OFR2 gives HoNiSb (F-43m) a volume of 20 Å³ per atom. In experiments on it, the volume is 20.74 Å³/atom (diffraction).
r2SCAN+rVV10 shifted to the HSE06 gap predicts that PuBaS₃ (Pnma) has a refractive index at long wavelengths of 2.63, an electronic permittivity of 6.90, a refractive index at 589 nm of 3.44, a birefringence at long wavelengths of 0.112, a birefringence at 589 nm of 0.511 and an onset of direct absorption at 1 per μm of 1.90 eV.
DD-r2SCANH gives ZnBaTe₂O₇ (Ama2) a calculated band gap of 4.7 eV.
r2SCAN meta-GGA predicts that a neutral N vacancy in Li28Zr17N32 (Cm) has a change of the net moment by a vacancy of 0.00 μB.
r2SCAN meta-GGA predicts that Ti₂Pu₂O₅S₂ (I4/mmm) has a magnetisation of 0.69 T and a spin polarisation at Fermi level of 91 %.
r2SCAN meta-GGA gives Hf₂CS MAX phase (P6₃/mmc) (remark: metallic, and in good metals electrons carry most of the heat) an electronic thermal conductivity by Wiedemann Franz at 300 K of 52 W/(m K), a bulk over shear modulus of 1.39, a longitudinal sound speed of 5.66 km/s, a transverse sound speed of 3.43 km/s, a mean sound speed of 3.79 km/s, a Debye temperature of 460 K and a minimum lattice thermal conductivity of 1.2 W/(m K).
r2SCAN meta-GGA predicts that NiAgTe (F4̄3m) has a mean Bader charge (Ag) of 0.09 e, a mean Bader charge (Ni) of 0.07 e and a mean Bader charge (Te) of -0.16 e.
r2SCAN+rVV10 gives InMnYSe₃ (P2₁/m) a rms displacement at 298 K (In, a) of 0.194 Å, a rms displacement at 298 K (In, b) of 0.190 Å, a rms displacement at 298 K (In, c) of 0.168 Å, a rms displacement at 298 K (Se, a) of 0.124 Å, a rms displacement at 298 K (Se, b) of 0.111 Å and a rms displacement at 298 K (Se, c) of 0.132 Å.
r2SCAN+rVV10 with HSE06 band edges gives I4/mcm W5Si3(110) on F-43m AlSb(110) (remark: this method failed a lab check: a barrier's change between two metals on one substrate) an electron barrier of 0.85 eV and a hole barrier of 0.70 eV.
r2SCAN meta-GGA gives Ru₂GeO (R3m) a lowest optical phonon at the zone centre (negative if imaginary) of 37.04 cm⁻¹.
HISS+SOC predicts that CuAuBi2Te6 (Cm) (remark: doubtful: the gap is so narrow that the bands may be crossed or inverted) has a calculated band gap of 0.1 eV.
r2SCAN with HSE06 band edges gives Ge vacancy in Na8GeAs4 (Fd-3m) (remark: further charges may be stable) a transition level above valence band (+2/+1) of 0.39 eV and a transition level below conduction band (+2/+1) of 0.31 eV.
DFT (PBEsol) predicts that Cs2PdBr3Cl (Amm2) has a calculated band gap of 1.5 eV.
r2SCAN meta-GGA predicts that In₄Bi₂S₉ (P3̄c1) has an energy above hull of 54 meV/atom, a cohesive energy of 3.32 eV/atom, a density of 5.37 g/cm³ and a formation energy with spin-orbit coupling of -0.556 eV/atom.
r2SCAN+SOC predicts that NbW2Pt3 (P4/mmm) has a density of states within about 0.2 eV of the Fermi level of 0.674 states/eV per atom.
r2SCAN+rVV10 predicts that C₂₆H₁₀N₄Te₄ (P1̄) has a volume of 13 Å³ per atom.
r2SCAN shifted to the HSE06 gap gives Ga₅Rb₈H₁₅ (Fd3̄) an onset of direct absorption at 10 per μm of 3.81 eV, a direct absorption at 589 nm of 0.00 per μm and an efficiency of an ideal solar cell 0.5 μm thick by direct absorption of 0.5 %.
r2SCAN meta-GGA predicts that NbNiZn (P-62m) has a states at the Fermi level per eV per atom of its element (Nb 4d) of 0.69, a states at the Fermi level per eV per atom of its element (Ni 3d) of 0.55 and a states at the Fermi level per eV per atom of its element (Zn 3d) of 0.012.
r2SCAN+rVV10 predicts that HfSeS (P2₁/m) has a mean on site force constant (Hf) of 174 N/m, a mean on site force constant (Se) of 127 N/m and a mean on site force constant (S) of 136 N/m.
r2SCAN+U gives MnMgO₂ (P2₁/m) a shear modulus of 94.0 GPa, a Young's modulus of 236 GPa, a Poisson ratio of 0.26, a density of 4.55 g/cm³, a hydrostatic bulk modulus of 162 GPa and a universal anisotropy index of 0.17.
MACE-MPA-0 (machine-learned potential) predicts that BiAuPtBaSb (P2₁/m) has a volume of 27 Å³ per atom.
r2SCAN meta-GGA gives Mg₇La₂ (R3̄m) an electrons outside the atoms per formula unit of 0.50.
GW (G0W0 from r2SCAN) predicts that Li2PdF6 (P42/mnm) has a calculated least direct gap of 5.83 eV, a quasiparticle weight at valence top of 0.75, a quasiparticle weight at conduction bottom of 0.77, a calculated band gap with spin-orbit coupling of 5.82 eV and a calculated least direct gap with spin-orbit coupling of 5.82 eV.
r2SCAN meta-GGA predicts that NbLi₂Cl₆ (Pnnm) has a formation energy of -1.8 eV per atom.